Calculated properties

Formula & Symmetry & System & Method & Remark & Result & experiment \\
\hline
monoclinic BaMg3Sn2 & C2/m & - & r²SCAN & - & mean on site force constant (Ba) 43 N/m; mean on site force constant (Mg) 57 N/m; mean on site force constant (Sn) 77 N/m & - \\
orthorhombic Cr2C & Pnnm & - & r²SCAN & - & mean Bader charge (Cr) 0.87 e; mean Bader charge (C) -1.75 e & - \\
hexagonal Pt2Si3(0001)/rhombohedral SrZrN2(10-14) & - & - & r2SCAN+rVV10 & this method failed a lab check: work of separation & work of separation 2.16 J/m² & - \\
rhombohedral GaS & R-3m & shear strain of +1.5% between the [11-20] and [0001] directions & BEEF-vdW & - & lowest optical phonon at the zone centre (negative if imaginary) 54.88 cm⁻¹ & - \\
NiGe(101)/Ge(111) junction with Pt replacing Ni at the interface & - & 1.79×10¹⁴ cm⁻² & HSE06 & a coarse k-mesh; an idealized interface; the same calculation in r2SCAN failed its lab check & shift of the electron barrier (doped less clean) -0.03 eV & - \\
tetragonal K2SrP4O12 & I-4 & V_{K}, Δμ at the growth limit of lowest defect ΔHf & r2SCAN with HSE06 band edges & further charges may be stable & formation energy with Fermi level in mid gap -0.69 eV & - \\
monoclinic Ba2Cu2HfSe5(31-1) slab & C2/m & Cu termination above Ba, from the bulk band edges & r2SCAN+rVV10 & - & surface ionization energy 3.77 eV & - \\
orthorhombic CoPdPt & Cmcm & - & r²SCAN & - & absorption of a small sphere in water (400 to 700 nm) 12 μm²/μm³; absorption of a small sphere in water (700 to 1350 nm) 2.9 μm²/μm³ & - \\
vacancy-ordered double perovskite Rb2SeBr6 & - & -2.4% axial strain in the [111] direction & HSE06 & - & volume 34.0 Å³/atom & - \\
monoclinic La2Pt6Ge & C2/m & - & r²SCAN & - & absorption of a small sphere in water (400 to 700 nm) 15 μm²/μm³; absorption of a small sphere in water (700 to 1350 nm) 4.1 μm²/μm³ & - \\
monoclinic NaAcN2H2 & Cm & - & PBEsol ΔSCF, scaled to measurement & - & estimated energy of Ce³⁺'s lowest 4f-5d absorption 2.55 eV & - \\
GdY3Au4 & Pm & - & r²SCAN & - & field gradient Vzz (Gd) 9.58 ×10²¹ V/m²; field gradient's asymmetry (Gd) 0.41; quadrupole coupling size (Gd) 294 MHz; highest NQR line (Gd) 151 MHz & - \\
tetragonal ZnNi(CN)4 & P42/mcm & p-type conduction & r2SCAN + spin-orbit coupling & The holes are so heavy that they may hop rather than move in bands, which the calculation assumes & Seebeck coefficient at 600 K (doping 1e+18 per cm³) 810 μV/K; Seebeck coefficient at 600 K (doping 1e+19 per cm³) 611 μV/K; Seebeck coefficient at 600 K (doping 1e+20 per cm³) 412 μV/K; Seebeck coefficient at 600 K (doping 1e+21 per cm³) 207 μV/K & - \\
triclinic Te2O3F2 & P-1 & +2% isotropic strain within the (001) plane & r2SCAN+D3(BJ) & doubtful & lattice constant a 5.211 Å & Te2O3F2 (P-1): a = 5.153, b = 6.257, c = 6.888 Å (single crystal, single-crystal X-ray diffraction, on the paper's own axes) \\
rhombohedral Au4Zn2AlSn & R-3m & - & r²SCAN & elastically unstable & elastic constant (C11) 150 GPa; elastic constant (C12) 91.5 GPa; elastic constant (C13) 75.2 GPa; elastic constant (C33) 87.5 GPa; elastic constant (C44) 1.2 GPa; elastic constant (C14) -8.7 GPa & - \\
tetragonal YPd3Ga4 & P4/mmm & - & r²SCAN & - & bulk modulus 112 GPa & - \\